compound	space group	system	expt.	method	remark	result
TiGeO4	P-42_1m, No. 113	-	-	r2SCAN+rVV10	-	computed least direct gap 1.96 eV
trigonal NaLiSO4	-	-	-	HSE06 hybrid DFT	-	computed least direct gap 7.69 eV; computed band gap with spin-orbit coupling 7.69 eV
C15H9NO4S	P-1, No. 2	-	-	HSE06 hybrid DFT	-	computed least direct gap 3.29 eV; computed band gap with spin-orbit coupling 3.16 eV
Cu2CdSiTe2Se2	Fmm2, No. 42	-	-	HSE06 hybrid DFT	-	computed least direct gap 1.18 eV; computed band gap with spin-orbit coupling 1.06 eV; computed least direct gap with spin-orbit coupling 1.06 eV
magnesium molybdenum fluoride MgMoF8	P2/c, No. 13	-	-	HSE06+D3	-	computed least direct gap 4.33 eV; density 3.34 g/cm³
SrEuCu2Se2F2	P4mm	-	-	HSE06 hybrid DFT	-	computed least direct gap 2.17 eV
strontium magnesium rhodium oxide Sr2MgRhO5	Cmc2_1, No. 36	-	-	HSE06 hybrid DFT	-	computed least direct gap 1.61 eV
Rb2GeO2S	P-1, No. 2	-	-	HSE06 hybrid DFT	-	computed least direct gap 4.20 eV; computed band gap with spin-orbit coupling 4.18 eV
magnesium nitride Mg3N2	C2/m, No. 12	-	Mg3N2 (anti-bixbyite, Ia-3): band gap = 2.8 eV	r2SCAN meta-GGA	-	computed least direct gap 1.37 eV
Nd2CuSbSe5	Pnma, No. 62	-	-	HSE06 hybrid DFT	4f levels left out	computed least direct gap 1.05 eV
lithium lanthanum arsenide Li3LaAs2	P-3m1, No. 164	-	-	HSE06 hybrid DFT	-	computed least direct gap 1.38 eV; computed band gap with spin-orbit coupling 0.79 eV
copper scandium sulfide CuScS2	P3m1, No. 156	-	smallest direct gap = 2.3 eV (optical absorption)	r2SCANh	-	computed least direct gap 2.47 eV; density 3.94 g/cm³; energy above competing phases -28 meV/atom
LiSr3GaAs2S2	P2/m, No. 10	-	-	HSE06 hybrid DFT	-	computed least direct gap 1.20 eV; computed band gap with spin-orbit coupling 1.15 eV
lithium lanthanum europium sulfide LiLaEuS3	C2/m, No. 12	-	-	HSE06 hybrid DFT	-	computed least direct gap 0.91 eV
CuAsSe2	Pnma, No. 62	-	-	HSE06 hybrid DFT	-	computed least direct gap 0.93 eV
Pm2GaSbO7	Imma, No. 74	-	-	HSE06 hybrid DFT	4f levels left out	computed least direct gap 4.11 eV; computed band gap with spin-orbit coupling 4.11 eV; computed least direct gap with spin-orbit coupling 4.11 eV
Rb3Ti3O(PO4)3(P2O7)	Pca2_1, No. 29	at the r2SCAN geometry	band gap = 3.54 eV (orthorhombic, UV-Vis diffuse reflectance)	B3LYP	-	computed least direct gap 4.65 eV
RbNpH2Br8	P-1, No. 2	-	-	HSE06 hybrid DFT	-	computed least direct gap 1.92 eV
Ca4Cd2As2Se3	P-3m1, No. 164	-	-	HSE06 hybrid DFT	-	computed least direct gap 2.09 eV; computed band gap with spin-orbit coupling 1.78 eV
manganese hafnium telluride Mn2HfTe4	P2/m, No. 10	-	-	HSE06 hybrid DFT	-	computed least direct gap 0.77 eV
CaYP7O20	C2/c, No. 15	-	-	r2SCAN meta-GGA	-	computed least direct gap 6.28 eV
C7H8BrNO	P-1, No. 2	-	-	r2SCAN+rVV10	-	computed least direct gap 3.58 eV
strontium ruthenium niobium oxide Sr2RuNbO6	I4/m, No. 87	-	-	HSE06 hybrid DFT	-	computed least direct gap 1.26 eV
LiNbO3-type MgGeO3	-	-	MgGeO3 (Pbca): optical gap = 5.68 eV (polycrystal, 295 K, diffuse reflectance); MgGeO3 (ilmenite, R-3): density = 4.97 g/cm³	HSE06 hybrid DFT	-	computed least direct gap 4.81 eV; density 5.12 g/cm³; energy above competing phases 87 meV/atom
ScCl3	R-3	-	-	vdW-DF3-opt2	-	computed least direct gap 3.74 eV
rubidium protactinium neptunium oxide Rb2PaNp3O12	P1, No. 1	-	-	HSE06 hybrid DFT	-	computed least direct gap 3.19 eV
manganese iron gallium oxide Mn2FeGaO6	P1, No. 1	-	-	r2SCAN+U	-	computed least direct gap 0.45 eV
β-LiGaO2	-	at the r2SCAN geometry	band gap = 5.6 eV (orthorhombic)	G0W0 from PBE	-	computed least direct gap 5.85 eV
C6H4N2O	P2_1/c, No. 14	-	-	HSE06 hybrid DFT	-	computed least direct gap 3.43 eV; computed band gap with spin-orbit coupling 3.38 eV
HgIn2Te4	I-42m	on the r2SCAN+rVV10 structure	band gap = 0.9 eV (defect stannite, single crystal, 300 K, direct, E perpendicular to c, electroreflectance)	PBE0	-	computed least direct gap 1.78 eV
Hf3O4H4	C2/m	-	-	r2SCAN meta-GGA	-	computed least direct gap 2.16 eV
MnAl2I6Br2	C2/m, No. 12	-	-	HSE06 hybrid DFT	-	computed least direct gap 3.93 eV; computed band gap with spin-orbit coupling 3.72 eV